Simulation summary

hybrid DFT (HSE06) gives carbon dioxide [P4$_{2}$/mnm, No. 136] (P41212 starting geometry) (remark: doubtful: it includes the strain energy of another functional's geometry) a formation energy of -1.3 eV/atom.
DFT (r2SCAN) gives CuSiO [C2, No. 5] a formation energy of -1.5 eV/atom.
r²SCAN+rVV10 predicts that GaAl$_{2}$Si$_{4}$As$_{3}$ [R3m, No. 160] has a formation energy of -0.3 eV/atom.
r²SCAN+U predicts that BaZn$_{2}$V$_{2}$O$_{8}$ [P$\bar{3}$, No. 147] has a formation energy of -2.4 eV/atom.
r²SCAN+rVV10 gives the random-alloy phase of In$_{1.75}$Ga$_{5.25}$Te$_{10}$ [R32, No. 155] a formation energy of -0.4 eV/atom.
DFT (LDA) gives KClF$_{2}$ [R$\bar{3}$m, No. 166] (remark: doubtful: it includes the strain energy of another functional's geometry) a formation energy of -1.9 eV/atom.
hybrid DFT (HSE06) predicts that ZnSi$_{3}$ [P$\bar{6}$m2, No. 187] has a formation energy of 0.5 eV/atom.
DFT (r2SCAN) predicts that LaSc3N4 [P4/mmm] has a formation energy of -1.8 eV/atom.
BLYP gives PbTaSe$_{2}$ [P$\bar{6}$m2, No. 187] a formation energy of -0.6 eV/atom.
MS2 gives rutile-type nickel fluoride a formation energy of -2.0 eV/atom. Experiment gives NiF2 (P42/mnm) a formation enthalpy of -651 kJ/mol (298 K, thermochemical tables).
DFT (r2SCAN) gives LiAgPb2F6 [R-3] a formation energy of -2.4 eV/atom.
r²SCAN+rVV10 gives C$_{10}$H$_{9}$ClN$_{4}$OS [P$\bar{1}$, No. 2] a formation energy of -0.1 eV/atom.